BiP2O6F (P-1); r2SCAN+rVV10; density 4.14 g/cm3; decomposition energy (negative if stable) 16 meV/atom; cohesion energy 5.01 eV/atom
Li3NpSn2Se6 (lithium neptunium tin selenide) (C2/m); r2SCAN; DOS at the Fermi level (SOC included) 0.31 per eV per atom
intermetallic Mg3WRh4(100) surface (I4/mmm), slab thickness = 8.7 Å; r2SCAN; surface energy γ 1.90 J m⁻²
As2TeS2 (C2); HISS; HISS-predicted energy gap 2.13 eV; calculated excess of the smallest direct bandgap over the fundamental bandgap at the HISS level 0.50 eV
HgIn(01-12) [R-3m]/Ta5Si3(110) [I4/mcm] interface; r2SCAN+rVV10; interfacial work of separation 2.49 J m⁻²; shortest nearest-neighbour distance across the interface 2.66 Å; contact potential difference Φ(film) − Φ(substrate) -0.24 eV
Ta2Cr3Si (tantalum chromium silicide) (P63/mmc); r2SCAN; magnetization M 0.00 μ_B/atom
tetragonal Mo5Si3 (I4/mcm); r2SCAN; cohesive energy 5.67 eV/atom
KLu(C2O4)2·4H2O (I41/a); HSE06; calculated smallest direct band-gap energy Eg,dir 5.31 eV; calculated band gap with SOC 5.28 eV
NiWO4(120) [P2/c]/BaNiO3(10-10) [P63/mmc] interface; r2SCAN+rVV10; interfacial work of separation 0.986 J m⁻²; shortest nearest-neighbour distance across the interface 2.02 Å; interface dipole 3.03 eV
Rb3AsSe4 (Pnma); r2SCAN+rVV10; 4p-projected electron count per Rb site in the occupied bands 6.0; occupied Rb 4p band centre relative to the VBM -10.34 eV; 4s-projected electron count per As site in the occupied bands 1.5; occupied As 4s band centre relative to the VBM -12.06 eV; 4p-projected electron count per As site in the occupied bands 2.9; 4p-projected electron count per Se site in the occupied bands 4.8
Ag3Sc(AsO4)2 (C2/m); r2SCAN+SOC (remark: The undoped crystal's own electrons and holes change the coefficient by 10 μV/K or more up to 10¹⁸ per cm³ at 900 K, and the second set's often at heavier doping and lower temperature too. Those values hang on the gap, and on giving electrons and holes the same relaxation time. r2SCAN usually makes a gap too narrow. HSE06 gives these bands a gap of 2.61 eV; The holes are so heavy that they may hop rather than move in bands, which the calculation assumes); S (undoped, τ ∝ 1/DOS, 900 K) -743 uV/K
cubic Laves phase NaAu2; r2SCAN; density of states at the Fermi level 0.25 per eV per atom
Pb2HfSnO6 (lead hafnium tin oxide) (P4/mmm); evGW0@r2SCAN; calculated smallest valence-to-conduction band gap at the same k-point 2.889 eV
CaLaHOCl2 (P4/nmm); r2SCAN; density 4.02 g/cm3; decomposition energy (negative if stable) 16 meV/atom; cohesion energy 4.91 eV/atom
Ti4IrC2 (titanium iridium carbide) (Cmcm); r2SCAN; unscreened free-carrier plasma energy ħω_p 2.47 eV; minimum unscreened plasma energy over polarizations 1.79 eV; ħω of the lowest plasmon 11.81 eV; percentage of solar radiation absorbed by an opaque slab 44 %; visible light transmittance of a 10 nm film 24 %; hyperbolic bandwidth 0.00 eV
A15 Ta3Au; r2SCAN; average Bader volume of Ta 16.2 Å3; average Bader volume of Au 22.1 Å3
CsH2SI (Pmma); PET-OMat-S (machine-learned potential) (remark: doubtful: it relaxed to a cell whose proportions differ from the given one's by over 8%); G_Hill 1.95 GPa; aggregate Young's modulus Y (VRH) 5.30 GPa; Poisson's ratio (Voigt–Reuss–Hill average) 0.358; longitudinal acoustic velocity (polycrystalline average) 1.866 km/s; aggregate shear-wave velocity VS 0.877 km/s; Debye temperature ΘD from the average sound velocity 87.05 K
intermetallic Fe3Pt2Co3 (P-4m2); WC; magnetization M 1.75 μ_B/atom
Fe5Ga (P4/mmm); BLYP; near-Fermi-level density of states (DOS, window half-width ≈ 0.2 eV) 1.087 states/eV per atom; spin polarisation near the Fermi level -20.43 %; maximum site-projected spin moment 2.365 μB
TmYBi2 (P-3m1); r2SCAN (remark: 4f moments left out); magnetization M 0.00 μ_B/atom
Pt2Ge(10-10) [P-62m]/Co(0001) [P63/mmc] interface; r2SCAN+rVV10; interfacial work of separation 3.62 J m⁻²; shortest nearest-neighbour distance across the interface 2.47 Å; contact potential difference Φ(film) − Φ(substrate) 0.0633 eV
SnPtO4 (tin platinum oxide) (P2/m), vanadium incorporated on the tin sublattice, 1 of 4 replaced; PBEsol; calculated HOMO-LUMO gap 0.183 eV
TaSbO4 (Pnna), electrons; r2SCAN+SOC; Seebeck coefficient (1e+18 cm⁻³ doping, 600 K) -746 uV/K; Seebeck coefficient (1e+19 cm⁻³ doping, 600 K) -547 uV/K; Seebeck coefficient (1e+20 cm⁻³ doping, 600 K) -350 uV/K; Seebeck coefficient (1e+21 cm⁻³ doping, 600 K) -160 uV/K
RbInS2 (rubidium indium sulfide) (C2/c); r2SCAN+rVV10; valence-band separation Ev1 − Ev2 0.00 eV
BaCd(CO3)2 (R-3); r2SCAN; density 4.42 g/cm3; decomposition energy (negative if stable) 31 meV/atom; cohesion energy 5.49 eV/atom
Cu6GaGe (copper gallium germanide) (Pmm2); r2SCAN; 3d-projected electron count per Cu site in the occupied bands 9.7; centroid of the occupied Cu 3d PDOS (EF = 0) -3.39 eV; 4s-projected electron count per Ga site in the occupied bands 1.4; centroid of the occupied Ga 4s PDOS (EF = 0) -7.31 eV; 4p-projected electron count per Ga site in the occupied bands 2.9; centroid of the occupied Ga 4p PDOS (EF = 0) -3.96 eV
Mg2NiSi2 (magnesium nickel silicide) (C2/m); r2SCAN; formation energy -0.30 eV/atom
InGa7O12 (indium gallium oxide) (P-1), Cl_{O} defect, 2i site at (0.06, 0.27, 0.04), under the growth conditions most favorable for the defect; r2SCAN with HSE06 band edges (remark: further charges may be stable); E_f(q = +1, EF = E_VBM) -1.58 eV; E_f(q = 0, EF = E_VBM) 2.32 eV
intermetallic Sc5Bi3 (P63/mcm); r2SCAN; formation energy -0.69 eV/atom
InAl4Sb5 (Imm2), Sn on In's site; r2SCAN+rVV10 with HSE06 band edges; PL band width W(300 K) for hole capture by the 0 state 0.19 eV
rocksalt YbAs; revPBE+D3; V/N 23.0 Å³/atom [experiment: volume = 23.12 Å³/atom (diffraction)]
BaPt2S3 (P41212); r2SCAN; Pugh ratio (K/G) 5.46; longitudinal speed of sound 3.50 km/s; transverse elastic wave velocity vt 1.34 km/s; Debye-averaged speed of sound 1.52 km/s; θ_Debye 157 K; κ_min 0.41 W/(m K)